Computed values

Mg4NbRh5 (P4/mmm), (101) surface, 12.2 Å film by DFT (PBEsol) => surface energy σ 2.1 J m⁻²
Sr2PdSb2 (C2/m) by r²SCAN+rVV10 => real permittivity ε′ at 633 nm 8.0, ε$_2$ at 633 nm 12
triclinic C$_6$H$_{16}$Cu$_2$N$_2$O$_{12}$ (P-1) by r²SCAN+rVV10 => elastic tensor component C$_{24}$ 4.2 GPa, elastic tensor component C$_{25}$ -4.4 GPa, elastic tensor component C$_{26}$ 4.6 GPa, elastic tensor component C$_{34}$ 9.7 GPa, elastic tensor component C$_{35}$ -19.1 GPa, elastic tensor component C$_{36}$ -7.7 GPa
tetragonal Zr$_8$C$_4$O (P-4m2), B at an interstitial site (B$_{i}$) by DFT (r2SCAN) => E$_{bind}$ (single B interstitial) 1.58 eV, ΔV on adding one B atom 4.0 Å3, M$_{tot}$(host cell + one B atom) − M$_{tot}$(host cell) 0.00 μ_B
orthorhombic SrAg$_2$InSn (Imm2) by DFT (r2SCAN) => rigidity modulus 16.5 GPa, elastic modulus (E) 44.8 GPa, Poisson ratio (ν) 0.36, ρ$_{calc}$ 6.96 g/cm^3, bulk modulus under hydrostatic loading 53.0 GPa, universal anisotropy index (5G_V/G$_R$ + K$_V$/K$_R$ − 6) 0.63
rhombohedral AlSiP (R3m) by DFT (r2SCAN) => phononic thermal conductivity κ$_{ph}$ parallel to the crystallographic a axis at 300 K from the BTE at the r2SCAN level 90.11 W m⁻¹ K⁻¹, r2SCAN lattice thermal conductivity κ$_L$ in the b direction at 300 K from the phonon Boltzmann equation 90.11 W m⁻¹ K⁻¹, c-axis phonon thermal conductivity κ$_{ph}$ at T = 300 K (Boltzmann transport equation, r²SCAN meta-GGA) 68.81 W m⁻¹ K⁻¹, MFP below which phonons contribute 50% of κ$_{lat}$ at 300 K (r²SCAN, BTE) 216.9 nm, lattice contribution to the thermal conductivity at 300 K (directional average, single isotope per element, r2SCAN + BTE) 84.30 W m⁻¹ K⁻¹, fractional four-phonon contribution to the inverse lifetime of heat-carrying phonons at 300 K from Boltzmann transport theory at the r2SCAN level 7.3 %
tetragonal PtAgAu$_6$ (P4/mmm) by DFT (r2SCAN) => computed band-gap energy (incl. SOC) 0.00 eV
Pb3Ga2I8 (C2/m) by r²SCAN+rVV10 => computed E$_{gap}$ 2.3 eV
NaCl-type TbN, at T = 600 K by DFT (r2SCAN) => lattice thermal conductivity κ$_L$ 7.4 W m⁻¹ K⁻¹, phonon thermal conductivity of the isotopically pure crystal 7.5 W m⁻¹ K⁻¹, lattice thermal conductivity at a crystallite size of 100 nm 6.2 W m⁻¹ K⁻¹, phonon thermal diffusivity D$_{ph}$ 2.8 mm²/s, C$_V$ per unit volume 2.65 MJ/(m³ K), heat-capacity-weighted anharmonic linewidth-to-frequency ratio in percent 4.6
HoRhIn (P-62m) by DFT (r2SCAN) => DOS at E$_F$ 0.58 per eV per atom
U3Fe2Si7 (Cmmm) by DFT (r2SCAN) => ρλ product along the least favorable axis 74.4 ×10⁻¹⁶ Ω m²
monoclinic Sr$_5$FeTi$_4$O$_{15}$ (C2/m) by r²SCAN+U => electron effective mass for density of states calculations 6.8 m_e, effective density of states in the conduction band at 300 K 4.4e+20 cm⁻³, separation between the lowest conduction band and the next one of the same spin 1.37 eV, hole mass 2.5 m_e, DOS effective mass m*$_{DOS}$ (holes) 4.1 m_e, valence-band effective DOS at 300 K 2.1e+20 cm⁻³
monoclinic RbCoVF$_6$ (C2/c) by r²SCAN+U => absolute value of the nuclear quadrupole coupling constant of cobalt 95.5 MHz, Co NQR frequency ν$_{NQR}$ (highest line) 20.0 MHz, vanadium electric field gradient (V$_{zz}$) -8.09 ×10²¹ V/m², asymmetry parameter of the electric field gradient at V 0.32, absolute value of the nuclear quadrupole coupling constant of vanadium 10.2 MHz, V NQR frequency ν$_{NQR}$ (highest line) 2.16 MHz
orthorhombic HfO$_2$ (Pca2$_1$), Si atom occupying an O lattice site (SiO), on the 4a site, fractional coordinates 0.13, 0.43, 0.36 by r²SCAN with HSE06 band edges (remark: further charges may be stable) => charge-state transition level (0/2-) referenced to the VBM 4.58 eV, charge-state transition level (0/2-) under the CBM 1.51 eV
tetragonal Sc$_3$S$_4$ (I4/mmm) by DFT (r2SCAN) => width of the energy range where the principal components of Re ε differ in sign 0.16 eV, interband ε$_2$ averaged over 800–2500 nm 0.76
P-3m1 BaMg2Sb2(0001) on R-3m Cs2O(0001) by r²SCAN+rVV10 with HSE06 band edges => valence-band offset (film minus the substrate) -0.575 eV, conduction-band offset (film minus the substrate) -1.68 eV
triclinic C$_{12}$H$_{12}$N$_2$Te$_2$ (P-1), at p = 1.5 GPa by PET-OMAD-S+D3(BJ) (machine-learned potential) => cell volume per atom 10 Å3/atom [experiment: C12H12N2Te2 (P-1) at ambient pressure: volume 11.63 Å³/atom (93 K, diffraction)]
ZrFeZn (Imma) by DFT (r2SCAN) => real permittivity ε′ at 633 nm -0.75, ε$_2$ at 633 nm 20
orthorhombic NiCuAuZn (Pmmm) by DFT (r2SCAN) => n(Zn 3d) per atom summed over filled states 10, occupied Zn 3d band centre relative to E$_F$ -7.55 eV
thortveitite-type In$_2$Si$_2$O$_7$, -2% strain applied along the [001] axis by HSE06+BSE => BSE refractive index at 589 nm 1.885
enargite-type Cu$_3$PSe$_4$, at T = 300 K by DFT (r2SCAN) => median MFP of heat-carrying phonons 110 nm, median v$_g$ of heat-carrying phonons 2.2 km/s, median relaxation time of heat-carrying phonons 42 ps
tetragonal ordered Cd$_{0.5}$Zn$_{0.5}$O (P-4m2) by DFT (r2SCAN) => α$_e$ 0.347, stabilisation energy of the electron polaron 20 meV, hole Fröhlich coupling constant 1.11, binding energy E$_{pol}$ of a hole polaron 66 meV, average energy of the polar longitudinal-optic modes 58 meV
rhombohedral Rb$_4$MgP$_2$ (R-3m) by DFT (PBEsol) (remark: without LO-TO splitting) => highest Γ-point phonon frequency 462 cm^-1
Sr3AlO (Pm-3m) by r²SCAN+rVV10 => absolute value of the nuclear quadrupole coupling constant of aluminum 4.15 MHz, Al NQR frequency ν$_{NQR}$ (highest line) 1.25 MHz, oxygen electric field gradient (V$_{zz}$) -0.79 ×10²¹ V/m², asymmetry parameter of the electric field gradient at O 0.00, absolute value of the nuclear quadrupole coupling constant of oxygen 0.488 MHz, O NQR frequency ν$_{NQR}$ (highest line) 0.146 MHz